Calculations on ErNd2Na3Te6 (space group C2/m, no. 12) with DFT-HSE06 (remark: 4f levels left out) yield a computed direct band gap of 2.33 eV, a computed energy gap including spin-orbit interaction of 1.43 eV and a computed Eg^dir (with SOC) of 2.22 eV.

Calculations on Ni4La2Ge3Si (space group P-4m2, no. 115) with DFT-r2SCAN yield an average imaginary part of the interband relative permittivity (800–2500 nm) of 29.

Experimentally, CsHSe (Pm-3m) has a formation enthalpy of -36.7 kcal/mol (298 K). Calculations on CsHSe (space group I4mm) with TM (remark: doubtful: it includes the strain energy of another functional's geometry) yield a ΔEf of -0.71 eV per atom.

With DFT-r2SCAN, we obtain for Ag2YSbS4 (space group P2/m, no. 10) a stiffness coefficient c44 of 28.7 GPa, a stiffness coefficient c55 of 16.5 GPa, a stiffness coefficient c66 of 13.0 GPa, a stiffness coefficient c15 of 3.6 GPa, a stiffness coefficient c25 of -0.9 GPa and a stiffness coefficient c35 of -11.9 GPa.

When CoMnSi (Pnma) is measured, the ordered moment is 2.2 μB (powder, for Mn, neutron diffraction). Calculations on orthorhombic CoMnSi with TM yield a DOS within ~0.4 eV of EF of 0.481 states/eV per atom, a spin polarisation near the Fermi level of -29.87 % and a maximum spin magnetic moment on a single atom of 3.108 Bohr magnetons.

With DFT-r2SCAN, we obtain for Sn3Pt2RhY3 (space group P-62m, no. 189) an average imaginary part of the interband relative permittivity (800–2500 nm) of 13.

With DFT-r2SCAN, we obtain for Ag5Al3 (space group Amm2) a computed Eg of 0.00 eV.

With r2SCAN+rVV10, we obtain for MnTeBr (space group Pmmn) a magnetization of 0.59 T and a spin polarization at the Fermi level of 87 %.

With DFT-r2SCAN, we obtain for IrCd3O6 (space group R-3, no. 148) a shear elastic modulus of 32 GPa and a Young modulus of 89 GPa.

With DFT (LDA), we obtain for Pd2Sc (space group Fddd, no. 70) a V/N of 15.7 Å³/atom.

With DFT-r2SCAN, we obtain for SnAg9Mg2 (space group P4/mmm, no. 123) a V/N of 17.9 Å³/atom.

Calculations on amorphous 46In2O3·54SnO2 with r2SCAN+rVV10 (remark: a learned potential made the glass) yield a minimum thermal conductivity κ_min at room temperature from the Cahill model of 0.92 W m⁻¹ K⁻¹, a κ_min (Cahill-Pohl, high-T limit) of 1.0 W m⁻¹ K⁻¹, a compressional wave velocity of 5.09 km s⁻¹ and a transverse sound speed cT of 2.57 km s⁻¹.